DFT results

ZnAl4As4Se (No. 160) / r2SCAN+rVV10 / mass density 4.04 g/cc / decomposition energy ΔEd (compound minus competing phases) 3 meV/atom / crystal binding energy relative to isolated atoms 3.81 eV per atom
Cs3In2I7 (I4/mmm) / r2SCAN+rVV10 (remark: has imaginary modes; may be too low, without LO-TO splitting) / phonon cutoff frequency 130 cm-1
Hf5ZrSe3 (No. 146) / HSE06 hybrid DFT / calculated electronic band gap 0.0 eV
NiAu2Zn (P4/mmm), neutral N interstitial, 32-atom cell, from the pure elements / r2SCAN meta-GGA / E_form 1.9 eV
Ti9ZnAl2 (No. 123) / r2SCAN meta-GGA / cell volume per atom 16 Å³/atom
huntite-type YSc3(BO3)4(11-23) surface, top layer O, then 2 O and B, from the bulk band edges / HSE06 hybrid DFT / surface electron affinity (EA) 1.3 eV
LiSrP(10-11) surface (No. 194), top layer half a layer of Sr, then Li, from the bulk band edges / HSE06 hybrid DFT / surface electron affinity (EA) 0.5 eV
hexagonal perovskite Ba5Nb4O15 / r2SCANh (remark: without LO-TO splitting) / ω_max(Γ) 866 cm-1
BaCuH3 (No. 36) / r2SCAN shifted to the HSE06 gap / calculated onset energy in excess of the band gap Eg 0.28 eV / direct absorption onset at α = 10 μm⁻¹ 3.01 eV / α_dir(589 nm) 0.00 per μm / photovoltaic efficiency limit of a 0.5 μm film from direct optical transitions 8.7 %
La2BiS (No. 166) / r2SCAN+rVV10 / cell volume per atom 31 Å³/atom
Ce3Au2Sb3 (No. 194), 121Sb Mössbauer spectroscopy / r2SCAN+rVV10 / mean IS (vs. InSb) 1.18 mm/s
Ti4Co7Ge6 (Im-3m), Si substituting for Ge, 1 in 12 / HSE06 hybrid DFT / substitution energy E_sub -0.7 eV
NaMgUCl6 (No. 163) / r2SCAN+U / absolute local spin moment on U including SOC 2.61 μ_B / total spin moment (SOC included) 2.90 μB per formula unit
SiTeS (No. 14) / r2SCAN meta-GGA / modulus of rigidity 5 GPa / tensile modulus 12 GPa
CH6N4O4 (No. 14) / HSE06+D3 / lattice constant a 3.625 Å / lattice parameter b 13.71 Å / c 10.75 Å / mass density 1.745 g/cc / average nearest-neighbor distance 1.123 Å / conventional unit-cell parameter β 100.2 °; vs experiment: a = 3.701, b = 13.875 Å (single crystal, 296 K, single-crystal X-ray diffraction, on the paper's own axes)
InGaZnO4 (No. 10), pair made of Si replacing Ga and a Ga-site vacancy, chemically ordered alloy / HSE06 hybrid DFT (remark: the host may rearrange around Si_Ga–v_Ga(+1); Si_Ga–v_Ga can rearrange into a lower defect) / metastable (1+/0) thermodynamic transition level above the valence band edge 1.59 eV / metastable (1+/0) thermodynamic transition level below the conduction band edge 1.39 eV
EuSnI4 (No. 12) / r2SCAN+rVV10 / energy above the ground-state hull 5 meV/atom / crystal binding energy relative to isolated atoms 3.13 eV per atom / mass density 5.11 g/cc / heat of formation with spin-orbit effects included -1.163 eV per atom
anticotunnite Mg2Ge / r2SCAN meta-GGA / imaginary dielectric function ε2 (interband only) at 0.5 eV 3.5 / imaginary dielectric function ε2 (interband only) at 0.75 eV 1.5 / imaginary dielectric function ε2 (interband only) at 1 eV 3.5 / imaginary dielectric function ε2 (interband only) at 1.25 eV 9.5 / imaginary dielectric function ε2 (interband only) at 1.5 eV 16 / imaginary dielectric function ε2 (interband only) at 2 eV 30
NaSmP4O12 (No. 14) / r2SCAN shifted to the HSE06 gap / index of refraction for b-polarized light (589 nm) 1.60 / index of refraction for a-polarized light (589 nm) 1.60 / refractive index along c* at a wavelength of 589 nm 1.63
glassy Si68H14O10N8 (2.371 g/cm3) / r2SCAN+rVV10 (remark: a learned potential made the glass) / hydrostatic pressure 2.8 GPa
W2Mo2Ru10AgIr (No. 44) / DFT (PBEsol) / N(E) within ~0.4 eV of EF 0.750 states/eV per atom / G_Hill 179.9 GPa / VRH Young's modulus 454.6 GPa / maximum zone-centre vibrational frequency of the computational cell 255.9 cm-1 / alloy formation enthalpy from the Amm2 parent compounds WMoRu5Ag and WMoRu5Ir -10.64 meV/atom / ν_VRH 0.263
AgAu3Pb (C2/c) / DFT (PBEsol) (remark: doubtful) / lattice parameter b 15.20 Å
NaRuAs(1 0 0) surface (No. 129) / RPBE / Ead of C using RPBE 1.96 eV / Ead of O using RPBE -0.39 eV / RPBE adsorption energy of C relative to that of O 2.34 eV
W2Tc5Ge2 (No. 63) / r2SCAN meta-GGA / cell volume per atom 14 Å³/atom